Computed values

PET-MAD, anharmonic (SCPH), at 300 K, on a structure that the potential relaxed and DFT didn't run on Sc3IrAg2 (P-3m1), temperature: 300 finished: volume at 300 K from SCPH with a machine-learned potential = 18.86 Å^3/atom, vibrational entropy at 300 K from SCPH with a machine-learning potential = 232.2 J/(mol K)
PET-OMat, anharmonic (SCPH), at 300 K, on a structure that the potential relaxed and DFT didn't run on fcc lanthanum (La) (Fm-3m), temperature: 300 finished: volume at 300 K from SCPH with a machine-learned potential = 37.11 Å^3/atom, vibrational entropy at 300 K from SCPH with a machine-learning potential = 56.9 J/(mol K); vs lab value: volume 37.13 Å³/atom (diffraction); La (P63/mmc): standard entropy 56.98 J/(mol K) (298 K)
PET-MAD, anharmonic (SCPH), at 300 K, on a structure that the potential relaxed and DFT didn't run on Na2Au2Sn (C2/c), temperature: 300 finished: volume at 300 K from SCPH with a machine-learned potential = 24.05 Å^3/atom, vibrational entropy at 300 K from SCPH with a machine-learning potential = 226.5 J/(mol K)
PET-OMat, anharmonic (SCPH), at 300 K, on a structure that the potential relaxed and DFT didn't run on BiSn4PTe4 (C2/m), temperature: 300 finished: volume at 300 K from SCPH with a machine-learned potential = 31.65 Å^3/atom, vibrational entropy at 300 K from SCPH with a machine-learning potential = 502 J/(mol K)